Task: estimate the r2SCAN+rVV10 result for AgCl (silver chloride) (P4/nmm).
Answer: density-of-states mass of the electrons 0.28 mₑ, density-of-states mass of the holes 4.83 mₑ, electrons' least distance to the next band, among the states near their edge 1.82 eV, electron mass in the lightest direction 0.27 mₑ, electron mass in the heaviest direction 0.31 mₑ and distance from the electrons' edge to the other spin's 0.00 eV
In experiments on AgCl (Fm-3m), the electron mass is 0.302 m_e.

Task: estimate the r2SCAN, without spin-orbit coupling, at 300 K result for Be1 Ga23 Nb5 O48 P1 (Cm).
Answer: density-of-states mass of the electrons 1.24 mₑ and density-of-states mass of the holes 6.84 mₑ